Simulation summary

Task: estimate the MACE-MPA-0 (machine-learned potential) result for PdRuNi2Ge2Si2 [Pm] (1 + 1 superlattice).
Answer: volume per atom 13.9 Å3/atom

Task: estimate the r2SCAN+rVV10 result for BiCu2O4 [I4_1/a].
Answer: K0 162 GPa

Q: What does GGA-PBEsol give for Ta2B [P-3m1]?
A: The basal-plane ρλ is 7.792 10⁻¹⁶ Ω m² and the ρλ product along [001] is 11.77 10⁻¹⁶ Ω m².

Task: estimate the WC result for TiRhAl2 [P-6m2].
Answer: theoretical band gap 0.00 eV

Task: estimate the GGA-PBE result for Ta3Mn3Sn2 [P-6m2].
Answer: theoretical density 11.66 g/cm3, mean NN distance 2.726 Å, unit-cell parameter a 5.794 Å, length of lattice vector c 4.631 Å and avg. NN distance at the Ta site (12 neighbors) 2.861 Å

Task: estimate the r²SCAN result for BaHf(BO3)2 [R-3].
Answer: net magnetic moment μ 0.00 μ_B/atom

Experimentally, Na2C2 (I41/acd) has a formation enthalpy of 17.16 kJ/mol, or 0.04446 eV/atom (298 K).
Q: What does r²SCAN give for Na2C2 [I4_1/acd]?
A: The formation energy from the elements is 0.11 eV/atom.

Task: estimate the r2SCAN+D4 result for C2N2S2 [C2/c].
Answer: volume per atom 19.1 Å3/atom

Task: estimate the GGA-PBEsol result for Y3ScB8 [P6/mmm].
Answer: elastic constant C33 349.9 GPa, elastic constant C44 171.8 GPa, maximum phonon frequency at Γ (simulation cell) 721.0 cm⁻¹, enthalpy of mixing ΔH_mix from the P6/mmm end members YB2 and ScB2 19.41 meV per atom, polycrystalline Poisson's ratio ν (Hill average) 0.144 and longitudinal sound velocity vl (polycrystalline) 9.064 km s⁻¹

Task: estimate the r2SCAN result for a solid solution of 20 mol% MoS2 in WS2, Nb-doped at a level of 10^16 cm⁻³, after growth at 700 °C with anion share 1 (remark: in holes, at the solubility limit).
Answer: log10 of the doping limit per cubic centimeter 20.35

In the lab, MgGeN2 (Pna21) shows a band gap of 4.28 eV (film, optical transmittance).
Q: What does GW (G0W0 from PBE) give for MgGeN2 [R-3m] (+3% biaxial strain in the (0001) plane)?
A: The theoretical min. direct gap is 3.215 eV.

Task: estimate the GGA-PBE result for TbPd2CuIn2 [P-3m1].
Answer: theoretical density 9.70 g/cm3 and density of states at the Fermi level 0.25 per eV per atom

Q: What does r2SCAN+rVV10 give for Cu2MgGeSe4 [Pmn2_1]?
A: The volume per atom is 22.3 Å3/atom.

Q: What does r²SCAN give for BaCeN2 [P63/mmc]?
A: The theoretical density is 6.88 g/cm3, the formation energy with respect to competing phases is -102 meV per atom and the cohesive energy is 5.17 eV/atom.

Q: What does GGA-PBEsol give for La2NiOsSi6 [Amm2]?
A: The volume per atom is 17.2 Å3/atom.

Task: estimate the HSE result for MgCuAs [P4/nmm].
Answer: formation energy from the elements -0.47 eV/atom

Task: estimate the GGA-PBE result for a (11-20)-oriented NaBiTe2 surface [R-3m] (4.5 Å film).
Answer: mean NN distance 2.939 Å, vertical distance between the film's topmost and bottommost nuclei 2.389 Å and shortest nearest-neighbor distance 2.886 Å

Q: What does r²SCAN give for LaNiSn [Pnma]?
A: The theoretical density is 7.81 g/cm3, the formation energy with respect to competing phases is 3 meV per atom, the cohesive energy is 4.60 eV/atom and the density of states at the Fermi level is 0.68 per eV per atom.

Task: estimate the r2SCAN with spin-orbit coupling result for AuAsTe [Pca21].
Answer: valence-band-edge spin splitting calculated with r²SCAN 41 meV, r2SCAN spin splitting at the conduction band minimum 71 meV and valley splitting at the valence band maximum (r2SCAN) 0.000 meV

Q: What does r²SCAN give for ThMnNi4 [F-43m]?
A: The volume per atom is 14.2 Å3/atom.

Q: What does GGA-PBE give for TiWC [P3m1]?
A: The volume per atom is 12.6 Å3/atom.

Task: estimate the r2SCAN+rVV10 result for KMoON [P6_3mc].
Answer: theoretical density 5.70 g/cm3 and cohesive energy 4.90 eV/atom

Task: estimate the r²SCAN result for NaYPt2Sb2 [P6_3/mmc].
Answer: theoretical density 8.94 g/cm3, cohesive energy 4.46 eV/atom and density of states at the Fermi level 0.622 per eV per atom

In the lab, SiSe2 (Ibam) shows a density of 3.65 g/cm³. In the lab, SiSe2 (phase not stated) shows a cohesive energy of 3.61 eV per atom (heats of formation).
Q: What does r2SCAN+rVV10 give for orthorhombic SiSe2 [Ibam]?
A: The theoretical density is 3.68 g/cm3, the formation energy with respect to competing phases is 15 meV per atom and the cohesive energy is 3.90 eV/atom.

Q: What does r²SCAN give for Ga2Te5 [I4/m]?
A: The volume per atom is 32.8 Å3/atom.

Q: What does PBE give for Cu3In on Rh(111) at 190 °C and 10000 Pa (remark: counted from water less hydrogen)?
A: The energy of adsorbed oxygen is 1.13 eV.

In the lab, BaRh2 (Fd-3m) shows a = 7.836 Å (MgCu2 type).
Task: estimate the GGA-PBEsol result for C15 Laves phase BaRh2.
Answer: theoretical density 9.748 g/cm3, mean NN distance 2.902 Å, unit-cell parameter a 7.762 Å and avg. NN distance at the Rh site (6 neighbors) 2.744 Å

Q: What does GGA-PBEsol give for YPt2In [Fm-3m] (wavelength: 633, thickness: 10)?
A: The b* (yellowness/blueness) is 28, the CIELAB chroma is 32, the solar absorptance αs (flat surface) is 30 %, the daylight transmittance at a film thickness of 10 nm is 59 %, the width of the photon-energy interval showing hyperbolic behaviour is 0.00 eV and the reflectance difference between polarizations at 633 nm is 0 points.

In experiments on unstrained RuAl (Pm-3m), the volume is 13.39 Å³/atom (diffraction).
Task: estimate the SevenNet-0 (machine-learned potential) result for B2 RuAl [Pm-3m] (+1.6% biaxial strain in the (001) plane).
Answer: volume per atom 13.8 Å3/atom

Q: What does a study of an altermagnet's splitting in HSE06 (with r2SCAN's k-mesh correction) give for ordered MnSe0.25S0.75 [Imm2] (remark: from a coarse k-mesh)?
A: The average altermagnetic splitting ⟨ΔE⟩ from HSE06 is 0.247 eV.

Task: estimate the r2SCAN+rVV10 result for CsBa2LuS4 [Cmmm].
Answer: formation energy from the elements -2.24 eV/atom

Task: estimate the r2SCAN+rVV10, averaged at 300 K result for LiLu2CuTe4 [P2_1/m].
Answer: average hole effective mass 0.50 m_0